Simulation summary

At the PBEsol with the coupling to phonons level, AlP2 [Pa-3, no. 205] shows a Sommerfeld coefficient of 5.59 mJ/(mol K²).

According to DFT-r2SCAN, ScO(CO2)(OH) [C2/m, no. 12] has a density ρ of 2.25 g/cc and a cohesive energy of 5.75 eV per atom.

At the MACE-MPA-0 (machine-learned potential) level, GaIn2As2Sb [I-4m2, no. 119] shows a bulk modulus B0 of 49 GPa.

At the PBE+D3(BJ) level, CdCl2 [R-3m] (+4.5% biaxial strain in the (0001) plane, other dimensions held) shows an ε(0) of 7.6.

At the DFT-PBE level, tetragonal SrC2 [I4/mmm, no. 139] (-2% uniaxial strain parallel to [110]) shows a theoretical energy gap of 1.63 eV.

According to DFT-r2SCAN, rock-salt SrS [Fm-3m, no. 225] (+3.6% uniaxial strain parallel to [111]) has a volume per atom of 28.1 Å^3/atom. In experiments on unstrained SrS (Fm-3m), the volume is 27.27 Å³/atom (diffraction).

According to r²SCAN+rVV10, SnCl3 [R3, no. 146] has a formation energy per atom of -1.20 eV per atom.

According to DFT-PBEsol, TaW2 [P-3m1] has a phonon contribution to the basal-plane electrical resistivity at 300 K of 3.838 uOhm cm, a c-axis resistivity due to electron-phonon scattering at 300 K of 3.895 uOhm cm, a λe-ph of 0.187 and an electronic mean free path ℓ at 300 K of 23.64 nm.